r²SCAN run on diamond-cubic Ge (Fd-3m), B on Ge's site next to Sb on Ge's site finished: pairing energy ((B_Ge-Sb_Ge)^{×} formed from B_Ge′ + Sb_Ge^{•}, energy cost of separating the pair) = 0.40 eV
HSE06 run on V3Zn6Al2Ga (C2/m), at 2 GPa finished: calculated VBM–CBM gap = 0.00 eV
the RPA on formation and cohesion (on r²SCAN's orbitals) run on Heusler ScNi2Al finished: RPA-calculated E_form = -0.61 eV per atom, RPA cohesive energy = 4.52 eV per atom
HSE06+SOC run on Tl2PbZrSe4 (C2/c, No. 15), conduction-band electrons finished: absolute Seebeck coefficient S(T = 300 K) at doping level N = 1e+18 cm⁻³ = -361 μV/K, absolute Seebeck coefficient S(T = 300 K) at doping level N = 1e+19 cm⁻³ = -175 μV/K, absolute Seebeck coefficient S(T = 300 K) at doping level N = 1e+20 cm⁻³ = -52 μV/K, absolute Seebeck coefficient S(T = 300 K) at doping level N = 1e+21 cm⁻³ = -19 μV/K
HSE06+SOC run on Sr2SnO2Se2 (C2/m), electrons finished: absolute Seebeck coefficient S(T = 600 K) at doping level N = 1e+18 cm⁻³ = -630 μV/K, absolute Seebeck coefficient S(T = 600 K) at doping level N = 1e+19 cm⁻³ = -436 μV/K, absolute Seebeck coefficient S(T = 600 K) at doping level N = 1e+20 cm⁻³ = -266 μV/K, absolute Seebeck coefficient S(T = 600 K) at doping level N = 1e+21 cm⁻³ = -125 μV/K
r²SCAN with HSE06 band edges run on LaYZn2As2O2 (P4mm, No. 99), Zr on the Y site (ZrY), at the chemical potential limit most favorable to the defect finished: formation energy with the Fermi level at midgap = 0.87 eV
r²SCAN+rVV10 run on Y2Sb (I4/mmm) finished: bulk modulus B = 63 GPa
GGA-PBEsol run on Ca2RuO4 (Cmce, No. 64), 16 GPa (remark: doubtful) finished: volume = 11.2 Å3/atom [experiment: Ca2RuO4 (Pbca) at ambient pressure: volume = 12.69 Å³/atom (diffraction)]
r²SCAN+rVV10 run on Cs4MnAs2S8 (P-1, No. 2) finished: elastic stiffness constant C45 = -1.4 GPa, elastic stiffness constant C46 = 1.2 GPa, elastic stiffness constant C56 = -1.8 GPa
r²SCAN+rVV10 run on Bi2In4S9(100) slab (P2_1/m, No. 11), BiS3-terminated, with BiIn beneath finished: γ_surf = 0.61 J/m2
r²SCAN with HSE06 band edges run on ZnP2S6 (C2/c, No. 15), As on the S site (AsS), 8f site at (0.15, 0.44, 0.58) finished: unpaired-spin count for q = +1 = 0.00, unpaired-spin count for q = 0 = 1, unpaired-spin count for q = -1 = 0.00
r²SCAN run on Cd3Hg3S4Se2 (P3m1, No. 156) finished: lowest zone-center optical phonon frequency (negative if imaginary) = 17.31 1/cm
r²SCAN+rVV10 run on ZnIn2GeAs4 (I-42m, No. 121) finished: modulus of rigidity = 34 GPa, tensile modulus = 87 GPa
r²SCAN+rVV10 run on Zn4SnO5 (Pca2_1, No. 29) finished: volume = 13.3 Å3/atom
r²SCAN run on LaHfZn2 (P4/mmm) finished: imaginary dielectric function ε_2 (interband only) at 3 eV = 14, imaginary dielectric function ε_2 (interband only) at 5 eV = 5.1
HSE06 run on BaSm2Se4 (Pnma, No. 62) (remark: 4f levels left out) finished: calculated VBM–CBM gap = 2.07 eV
HSE06 run on RbCuCl2F (I4/mcm) finished: magnitude of the largest Cu magnetic moment within atomic spheres = 0.74 Bohr magnetons
r²SCAN run on Sr3Ca2Mg (Cmmm) finished: average atomic basin volume of strontium from Bader analysis = 30.8 Å^3, average atomic basin volume of calcium from Bader analysis = 56.7 Å^3, average atomic basin volume of magnesium from Bader analysis = 66.5 Å^3
optB88-vdW run on Ba2Mg4InGa3 (P-4m2) finished: D(E) averaged from about 0.4 eV below to about 0.4 eV above E_F = 0.639 states/eV per atom
r²SCAN run on CaBi2TiO6 (R3, No. 146) finished: high-frequency dielectric constant = 5.59, ε_ion = 29.4, refractive index n = 2.37, birefringence δ = 0.132, electronic zero-frequency reflectivity R(0) = 0.165, α_e = 20.3 Å³ per formula unit
r²SCAN+rVV10 run on GdBi (Fm-3m, No. 225), Gd-155 Moessbauer spectrometry finished: gadolinium isomer shift δ_IS (rel. to source in SmPd3 matrix) = 0.57 mm/s, quadrupole coupling eQV_zz at the Gd site = -0.10 mm/s, main component V_zz of the EFG tensor at Gd = -0.24 ×10²¹ V/m², EFG asymmetry parameter η at the Gd site = 0.00
r²SCAN+SOC run on Ti3Mn3GeSi2 (P-62m, No. 189) finished: magnetic anisotropy constant K = 0.25 MJ/m³, magnetocrystalline anisotropy (MCA) = 0.069 meV per magnetic atom, anisotropy field B_a = 0.94 T, magnetic hardness parameter κ = 0.84, upper limit of the energy product = 89 kJ/m³, μ₀M_spin = 0.67 T
r²SCAN run on CaInF3 (R3m, No. 160) finished: pressure derivative of the band gap = -25.7 meV/GPa, calculated bandgap volume deformation potential α_V = 0.82 eV, calculated direct band gap deformation potential ∂E_g,dir/∂ln V = 0.75 eV, bulk modulus B = 31.9 GPa
r²SCAN run on Rb2B12H12 (Fm-3, No. 202) finished: K/G = 1.98, longitudinal acoustic velocity = 3.52 km s⁻¹, transverse wave speed c_T = 1.93 km s⁻¹, Debye velocity = 2.16 km s⁻¹, Debye temperature θ_D = 278 K, amorphous limit of the lattice thermal conductivity = 0.77 W m⁻¹ K⁻¹